Simulation summary

- triclinic TiNaSi2O6: r2SCAN+U bulk elastic modulus 118 GPa [experimental value: TiNaSi2O6 (C2/c): bulk modulus 115.9 GPa (single crystal, high-pressure single-crystal X-ray diffraction)]
- GdVF6 [Fm-3m]: r2SCAN+U bulk elastic modulus 90 GPa
- In2BP2As [Cm]: PET-MAD-S 1.6 (machine-learned potential) bulk elastic modulus 80 GPa
- Mn3Pd20P6 [Fm-3m]: r²SCAN bulk elastic modulus 169 GPa
- CaLaMnTaO6 [Pc]: r²SCAN bulk elastic modulus 152 GPa
- B3GaN4 [P3m1]: GGA-PBEsol bulk elastic modulus 303 GPa
- ZnV2 [Fmmm]: r²SCAN bulk elastic modulus 164 GPa
- Cu3CaO4 [Pm-3n]: r²SCAN bulk elastic modulus 168 GPa